Simulation summary

Mo3PtSe8 in R-3 was studied in MACE-MPA-0 (machine-learned potential), where its lowest optical phonon at the zone centre (negative if imaginary) equals 43.31 cm⁻¹.
A zirconium-for-dysprosium substitution (Zr_Dy) in hexagonal Dy3CuGeSe7 in P63, #173 was studied in DD-RSH-CAM (remark: 4f levels left out), where its transition level above valence band (+1/0) equals 1.70 eV and its transition level below conduction band (+1/0) equals 0.58 eV.
Within DFT (r2SCAN), tetragonal MnNi12Sb3 in P4/mmm, #123 is found to have a states at the Fermi level per eV per atom of its element (Mn 3d) of 0.12, a states at the Fermi level per eV per atom of its element (Ni 3d) of 0.64, a states at the Fermi level per eV per atom of its element (Sb 5s) of 0.019 and a states at the Fermi level per eV per atom of its element (Sb 5p) of 0.37.
tetragonal TiTaN2 in P4/mmm, #123 was studied in DFT (r2SCAN), where its bulk modulus equals 327 GPa.
Sn6GeSi5 in P3m1 (-1.5% biaxial strain in the (11-20) plane) was studied in GFN1-xTB (tight binding), where its volume equals 27 Å³/atom.
thortveitite-type In2Ge2O7 was studied in DFT (r2SCAN) (remark: has imaginary modes), where its most imaginary phonon frequency equals -48 cm-1, its highest phonon frequency equals 1062 cm-1 and its highest longitudinal phonon frequency at gamma equals 1061 cm-1.
Within r2SCAN+rVV10, PbHoInBr6 in P-31c (remark: 4f levels left out) is found to have an energy above hull of 33 meV/atom, a density of 4.91 g/cm³ and a formation energy with spin-orbit coupling of -1.402 eV/atom.
Within DFT (r2SCAN), Tc2Al in I4/mmm is found to have a shear modulus of 133 GPa and a Young's modulus of 338 GPa.
Within TASK, La2S3 in Pnma is found to have a computed band gap of 2.0 eV. In experiments on La2S3 (phase not stated), the band gap is 2.8 eV.
Within DFT (r2SCAN), Mn2NbGa in Fm-3m is found to have an electrons per atom (filled shells, Ga 4p) of 2.8 and a band centre from the Fermi level (filled shells, Ga 4p) of -3.18 eV.
tetragonal Ba2MgAu4Ge3 in P-4m2, #115 was studied in DFT (r2SCAN), where its mean interband ε2 from 800 to 2500 nm equals 26.
rhombohedral Ca7TeBr12 in R-3, #148 was studied in r2SCAN+rVV10, where its field gradient Vzz (Te) equals -0.006 ×10²¹ V/m² and its field gradient's asymmetry (Te) equals 0.00.
Holes in Cs2AgInCl6 double perovskite in Fm-3m was studied in r2SCAN with spin–orbit coupling, where its highest power factor over relaxation time (300 K) equals 28 ×10¹⁰ W/(m K² s), its highest power factor over relaxation time (600 K) equals 49 ×10¹⁰ W/(m K² s) and its highest power factor over relaxation time (900 K) equals 60 ×10¹⁰ W/(m K² s).
Within DFT (r2SCAN), triclinic Cd2CP2O6Cl2·5H2O in P-1, #2 is found to have an electronic permittivity by r2SCAN of 2.70.
Within DFT (r2SCAN), tetragonal Sc3Rh2Pt in P4/mmm, #123 ((001) plane strained biaxially by -2%) (remark: doubtful: the k-mesh, or the interpolation on it, may be too coarse) is found to have a lattice constant c of 9.942 Å, a density of 8.938 g/cm³, a shortest distance from Rh to its first shell of neighbours of 2.770 Å, a longest distance from Rh to its first shell of neighbours of 2.777 Å and a strain normal to the (001) plane of 1.896 %.
monoclinic Ag2Cr2PS6 in C2/m, #12 was studied in r2SCAN with spin–orbit coupling, where its magnetic anisotropy energy equals 0.010 meV per magnetic atom.
orthorhombic SrCaSiO4 in Pnma, #62 was studied in PBEsol ΔSCF, scaled to measurement, where its estimated energy of Ce³⁺'s lowest 4f-5d absorption equals 2.81 eV.
Within DFT (r2SCAN), the (11-1) surface of monoclinic AgGaSeS in Cc, #9 (Ag termination above S, from the bulk band edges) is found to have a surface ionization energy of 5.7 eV.
Within r2SCAN+rVV10, tetragonal Gd2BiO2(001) on cubic LiF(100) (remark: this method failed a lab check: work of separation) is found to have a work of separation of 0.222 J/m².
Within DFT (r2SCAN), monoclinic AuSn5Ge in Pm, #6 is found to have a density of 6.85 g/cm³, an energy above competing phases of 40 meV/atom, a cohesive energy of 3.37 eV/atom and a states at Fermi level of 0.16 per eV per atom.
tetragonal Zr4MnFe3 in P4/mmm, #123 was studied in DFT (r2SCAN), where its permittivity at 633 nm (ε1) equals 1.7 and its permittivity at 633 nm (ε2) equals 16.
rock-salt LaSe in Fm-3m, #225 was studied in DFT (PBEsol), where its formation energy equals -2.0 eV/atom. In experiments on LaSe (Fm-3m), the formation enthalpy is -398.5 kJ/mol, or -2.065 eV/atom (298.15 K, derived from measured atomisation enthalpy, Knudsen effusion mass spectrometry).
tetragonal Pd4PtAg4 in I4/mmm, #139 (uniaxially strained by -2% along [001]) was studied in PET-OMat-S (machine-learned potential), where its lowest optical phonon at the zone centre (negative if imaginary) equals 92.28 cm⁻¹.
Within r2SCAN+rVV10, rhombohedral La8Ge3Te4S in R-3m, #166 is found to have a mean Bader charge (La) of 1.57 e, a mean Bader charge (Ge) of -1.90 e, a mean Bader charge (Te) of -1.33 e and a mean Bader charge (S) of -1.49 e.